{"compound": "ZrTiNi2Ge4", "space_group": "P4mm, No. 99", "method": "r²SCAN", "volume [Å3/atom]": 15.3}
{"compound": "Bi3Al3Mo2Se13", "space_group": "P312, No. 149", "method": "HSE06+D3", "volume [Å3/atom]": 24.3}
{"compound": "Ti3Ga2O", "space_group": "P4132, No. 213", "method": "r²SCAN", "volume [Å3/atom]": 13.2}
{"compound": "Ni2Ga2Sn", "space_group": "P-3m1, No. 164", "method": "PBEsol", "volume [Å3/atom]": 15.1}
{"compound": "NbHBr6", "space_group": "P-1, No. 2", "method": "r2SCAN+rVV10", "volume [Å3/atom]": 28.1}
{"compound": "BaAs2N4", "space_group": "I422, No. 97", "method": "HSE06", "volume [Å3/atom]": 17.1}
{"compound": "θ-Al2Cu", "space_group": "I4/mcm", "system": "-0.75% uniaxial strain along [100]", "method": "PET-OMAD-S (machine-learned potential)", "volume [Å3/atom]": 14.4, "measured": "unstrained Al2Cu (I4/mcm): volume 14.96 Å³/atom (diffraction)"}
{"compound": "SrAu2O2", "space_group": "I41/amd, No. 141", "method": "PBEsol", "volume [Å3/atom]": 17.1}
{"compound": "La2MgMnO6", "space_group": "R-3, No. 148", "method": "HSE06", "volume [Å3/atom]": 11.6}
{"compound": "LiSnSe2", "space_group": "P-1, No. 2", "method": "r²SCAN", "volume [Å3/atom]": 28.0}
{"compound": "Y2Cu2In", "space_group": "P4/mbm, No. 127", "system": "+0.8% strain applied along the [110] axis", "method": "r²SCAN", "volume [Å3/atom]": 21.2}
{"compound": "InGaBi2", "space_group": "Ama2, No. 40", "method": "PBEsol", "volume [Å3/atom]": 34.6}
{"compound": "Ba3Bi2O6", "space_group": "I4/mmm, No. 139", "method": "r²SCAN", "volume [Å3/atom]": 19.3}
{"compound": "LiGaSe2", "space_group": "P-4m2, No. 115", "method": "HSE06", "volume [Å3/atom]": 23.1, "measured": "LiGaSe2 (Pna21): volume 22.98 Å³/atom (diffraction)"}
{"compound": "BiCu3Se4", "space_group": "R3m, No. 160", "method": "HSE06", "volume [Å3/atom]": 22.5}
{"compound": "CoRuS2", "space_group": "P-4m2", "method": "r2SCAN+rVV10", "volume [Å3/atom]": 16.8}
{"compound": "La4YSc3O12", "space_group": "P-1", "method": "MACE-MPA-0 (machine-learned potential)", "volume [Å3/atom]": 14.0}
{"compound": "C5FeO5", "space_group": "C2/c", "system": "-2.4% biaxial strain in the (100) plane", "method": "r2SCAN+rVV10", "volume [Å3/atom]": 14.3, "measured": "unstrained C5FeO5 (C2/c): volume 16.01 Å³/atom (diffraction)"}
{"compound": "SbTe5", "space_group": "P2/m", "method": "HSE06", "volume [Å3/atom]": 32.6}
{"compound": "NbTa5Mo6", "space_group": "Immm, No. 71", "method": "SevenNet-0 (machine-learned potential)", "volume [Å3/atom]": 16.9}
{"compound": "C12H14Cl2", "space_group": "P21/c", "method": "r2SCAN+rVV10", "volume [Å3/atom]": 9.1}
{"compound": "MgSc2ZrO6", "space_group": "R3, No. 146", "method": "r²SCAN", "volume [Å3/atom]": 11.7}
{"compound": "Zr2Ni3Si", "space_group": "P63/mmc", "method": "r²SCAN", "volume [Å3/atom]": 14.0}
{"compound": "InAlTe3", "space_group": "Cc, No. 9", "method": "r2SCAN+rVV10", "volume [Å3/atom]": 34.0}